HSE06 gives an oxygen–silicon divacancy (V_O–V_Si) in ZrSiO4 (I4_1/amd) (remark: v_O–v_Si can rearrange into a lower defect; v_Si can rearrange into a lower defect) a binding energy of the complex for EF at midgap (positive if bound) of 5.58 eV and a binding energy of the complex for Fermi level at the host's own trapped electron's level (positive if bound) of -0.70 eV.

r2SCAN gives RuO2 (Pbcn) an orbital-resolved DOS at EF for Ru 4d (eV⁻¹ per Ru atom) of 0.42 and an orbital-resolved DOS at EF for O 2p (eV⁻¹ per O atom) of 0.094.

PET-OMat-S (machine-learned potential) predicts that CuInSn (R-3m) has a c44 of 24.22 GPa, an isotropic Poisson ratio (VRH) of 0.331, a polycrystalline P-wave velocity of 3.368 km s⁻¹, a polycrystalline transverse sound velocity of 1.691 km s⁻¹ and a Debye characteristic temperature from elastic data of 200.9 K.

r2SCAN gives a random solid solution of GexTi1−xO2 (x = 0.738) (P4_2/mnm) a mixing energy per atom (ΔE_mix) of 18.4 meV atom⁻¹, a ΔH_mix/[x(1 − x)] of 0.285 eV per shared site, a mass density of 5.66 g cm⁻³ and a relative volume of mixing ΔV_mix/V_Vegard of 0.2 %.

r2SCAN gives Cu7Ge3 (C2/m) an intermediate principal plasma energy normalized to the largest of 0.98, an α_sol (flat surface) of 24 %, a light transmittance τv of a layer of thickness 10 nm under daylight illumination of 26 %, a LSPR quality factor −ε′/ε″ (λ = 633 nm) of 0.94, a power reflection coefficient at 633 nm of 72 % and a reflectance difference between polarizations at 633 nm of 1 points.

DSH predicts that AuInTe2 (P1) (+1.6% biaxial strain in the (001) plane, other dimensions held) has a theoretical direct band gap of 1.658 eV.

MACE-MPA-0 (machine-learned potential) predicts that CrFeIrPt (Pmm2) (1 + 1 superlattice) (remark: not the ground state) has a Hill shear modulus of 108.9 GPa, a modulus of elasticity (Hill average) of 277.5 GPa, an isotropic Poisson ratio (VRH) of 0.274, a polycrystalline P-wave velocity of 4.804 km s⁻¹, a polycrystalline transverse sound velocity of 2.680 km s⁻¹ and a Debye characteristic temperature from elastic data of 372.6 K.

r2SCAN gives a (10-14) slab of GaRhF6 (R-3) (terminated by 2 F over GaRhF2) a surface energy γ of 1.1 J/m2.

r2SCAN gives Na3PaHf2S6 (C2/m) an electric field gradient Vzz at Hf of -2.51 ×10²¹ V/m², a Hf quadrupolar asymmetry parameter ηQ of 0.41, a magnitude of e²qQ/h at the Hf site of 204 MHz and a highest Hf NQR frequency of 43.1 MHz.

r2SCAN gives ScPt4Al (I4/mmm) a magnetic moment per atom of 0.0 Bohr magnetons per atom.

r²SCAN with HSE06's shift gives amorphous Ge38Sb13Te30S19 (remark: a learned potential made the glass) a real part of the refractive index at 1550 nm of 4.375.

r²SCAN+rVV10 shifted to the HSE06 gap gives RbTl2InBr6 (R-3) an energy at which direct absorption first reaches 1 per micrometre of 3.93 eV, a theoretical absorption edge offset above Eg of 0.18 eV, an energy at which direct absorption first reaches 10 per micrometre of 4.13 eV, an α_dir(589 nm) of 0.00 per μm and a photovoltaic efficiency limit of a 0.5 μm film from direct optical transitions of 0.1 %.

r2SCAN predicts that Nb2PdSi2 (C2/m) has an elastic constant C44 of 119 GPa, an elastic constant C55 of 90.4 GPa, an elastic constant C66 of 104 GPa, an elastic constant C15 of 28.0 GPa, an elastic constant C25 of -2.9 GPa and an elastic constant C35 of -3.2 GPa.

HSE06 gives InAlIrO6 (P-31c) a high-frequency dielectric constant of 6.77, a real part of the refractive index of 2.60, an optical anisotropy Δn of 0.256, a normal-incidence reflectance below the band gap of 0.198 and an αel of 15.4 Å³ per formula unit.

DD-r²SCANH gives Sr2SSe (R3m) a theoretical direct band gap of 4.387 eV.

r2SCAN gives Ag4ScF7 (C2/m) a VB1–VB2 splitting of 0.01 eV.

r2SCAN gives Ag3AsSe3 (C2/c) an electron density-of-states effective mass of 2.9 m_0, an effective DOS Nc (T = 300 K) of 1.2e+20 per cm³, an energy separation to the next conduction band of 0.10 eV, an effective hole mass of 1.1 m_0, a density-of-states mass md* for holes of 1.9 m_0 and a valence-band effective DOS at 300 K of 6.3e+19 per cm³.

r2SCAN predicts that Ba7Cl2F12 (P-6) has a Pugh ratio (K/G) of 2.35, a longitudinal speed of sound of 4.22 km s⁻¹, a sound velocity vT (shear mode) of 2.20 km s⁻¹, a mean acoustic wave velocity of 2.46 km s⁻¹, a Debye temp. of 272 K and a minimum phonon thermal conductivity of 0.66 W m⁻¹ K⁻¹.

r²SCAN+rVV10 gives BaSrS2 (P4/mmm) a G of 30.3 GPa, a Young's modulus of 75.5 GPa, a negative ratio of transverse to axial strain of 0.25, a mass density of 3.98 g cm⁻³, an inverse volume compressibility of 49.9 GPa and an AU of 0.79.

r²SCAN+U gives Ti2O3 (C2/c) an E_form of -3.1 eV atom⁻¹. Experimentally, Ti2O3 (R-3c) has a formation enthalpy of -3.153 eV/atom (298 K, Kubaschewski thermochemical tables).

r2SCAN predicts that the (010) surface of TmCd3 (Cmcm) (ending in Cd over Tm) has a Cd surface-atom displacement along the outward normal, referenced to the slab center of -0.09 Å.

PBEsol gives Au3AgIn3Sb2 (I-4m2) a minimum optical phonon frequency ω_min at the Γ point (imaginary modes negative) of 19.28 cm^-1.

r2SCAN gives Ca4C3S (P1) an average volume per atom of 20 Å³ per atom.

PBEsol predicts that Ti2NbSi3 (P-6m2) (on the lattice of Ti2NbAl3) has an average distance from each atom to its closest neighbor of 2.840 Å and an average distance from the Si site to its 12 nearest neighbors of 2.857 Å.